DFT results

Cm(CO₃)F (space group P-62m) by HSE06 => computed E_gap 6.49 eV
Mg₆In₅Bi (space group Cmmm) by r2SCAN => computed E_gap 0.00 eV
Ir₂S₃ (space group R-3c) by HSE06 => computed E_gap 2.03 eV
ZrMo2O8 (space group Pmn21) by Hartree-Fock => computed E_gap 12.95 eV
CuGaI4 (space group I-4), at 1 GPa by PBEsol => computed E_gap 1.44 eV
RuIn₃ (space group P4₂/mnm), +2% (110) biaxial strain by HSE03 => computed E_gap 0.39 eV
Sr₂Pd₄As₃ (space group I-4m2), pressure: 2 GPa by r²SCAN+rVV10 => computed E_gap 0.00 eV
beta-pyrochlore KOs₂O₆ by optB86b-vdW => computed E_gap 0.00 eV; vs experiment: band gap 0 eV (a metal, no gap)
Pd₂In (space group Pnma), (001) face, t_film = 4.1 Å by PBEsol+DMFT => computed E_gap 0.00 eV
SrPt₂ZnAl (space group I-4m2) by LAK => computed E_gap 0.00 eV
Rb₂Cd₂InCl₇ (space group I4/mmm) by HSE06 => computed E_gap 3.56 eV
Pt₃Se₄ (space group R-3m) by HSE06 => computed E_gap 0.00 eV
TaNbPd (space group P4/nbm), (2+2) SL by PBEsol => computed E_gap 0.00 eV
MgZr(BO3)2 (space group R-3) by r2SCAN => computed E_gap 4.84 eV
La₄O₄SeS₂ (space group Amm2) by r2SCAN => computed E_gap 2.54 eV
Bi₂AsSe₂ (space group C2/m), pressure: 6 GPa by r²SCAN+D3(BJ) => computed E_gap 0.00 eV
C₇H₅F₂NO (space group P2₁) by r²SCAN+rVV10 => computed E_gap 3.97 eV
Rb₄OBr₂ (space group I4/mmm), (100) face, t_film = 10.8 Å by PBEsol => computed E_gap 0.80 eV
CaGeTe₂ (space group Pm) by HSE06 => computed E_gap 1.32 eV
Sr₄RhAu (space group Pmmn), (2+2) SL by r2SCAN => computed E_gap 0.00 eV
Zr₂IrPd₃Si₄ (space group P-4m2), lattice parameters set to Zr₂IrNi₃Si₄ values by LDA => computed E_gap 0.00 eV
Mg₂SeTe (space group P3m1), shear strain of +2.25% between the [0001] and [1-100] directions by HSE06 => computed E_gap 2.63 eV
LuScO₃ (space group Pnma) by GW (G₀W₀@r²SCAN) => computed E_gap 7.18 eV
Cu2AmO2(PO4)2 (space group C2/m) by r2SCAN => computed E_gap 1.21 eV
Gd₃MnGaS₇ (space group P6₃) by HSE06 => computed E_gap 2.80 eV
BaSbF₅ (space group Pbcm) by HSE06 => computed E_gap 6.13 eV
KGaGe (space group P6₃/mmc) by WC (remark: doubtful: the gap is so narrow that the bands may be crossed or inverted) => computed E_gap 0.08 eV
Zr₄FeN₂ (space group Cmcm), AFM, alternating (001) planes by HSE06 => computed E_gap 0.00 eV
LiCu₂VS₃Se (space group Cm) by HSE06 => computed E_gap 1.87 eV
GdYb₃V₄O₁₆ (space group C222) by r2SCAN => computed E_gap 0.89 eV
SnPt2STe4Se (space group Cm) by HISS => computed E_gap 0.00 eV
GaAl₂Se₃ (space group C2/m), lattice parameters set to GaAl₂Te₃ values by HSE06+D3 => computed E_gap 1.89 eV